Experiment gives Au(NO2)(NO3)4 (P21/c) a volume of 13.02 Å³/atom (293 K, diffraction). We ran r2SCAN+rVV10 on monoclinic Au(NO2)(NO3)4 (space group P2_1/c) and found that its volume is 12.2 A^3/atom.
When triclinic C10H18Br2Sb4Te2Sn (space group P-1) is calculated with rVV10, the volume is 15.6 A^3/atom.